crystal, symmetry, case, functional, remark, volume per atom [Å³/atom], measured
Pb3SnSe4, "P4/mmm, tetragonal", -, r²SCAN+rVV10, -, 28, -
BaAg2SiS3Se, "P21, monoclinic", -, r²SCAN, -, 24, -
MnRu4Pb3, "I4/mmm, tetragonal", -, MACE-MPA-0 (machine-learned potential), -, 17, -
Sc2Pt3Pd3, "Pmmm, orthorhombic", -, GGA-PBEsol, -, 15, -
AgCuPdO2, "I4/mmm, tetragonal", -, r²SCAN, -, 12, -
Ca2NiSi, Amm2, -, r²SCAN, -, 24, -
orthorhombic silicon disulfide, -, biaxially strained by -3% in the (010) plane, PBEsol+D3, doubtful: it relaxed to a cell whose proportions differ from the given one's by over 8%, 22, unstrained SiS2 (Ibam): volume = 24.65 Å³/atom (diffraction)
perovskite YTiO3, "Pnma, orthorhombic", -, HSE, -, 12, "volume = 11.47 Å³/atom (127 K, diffraction)"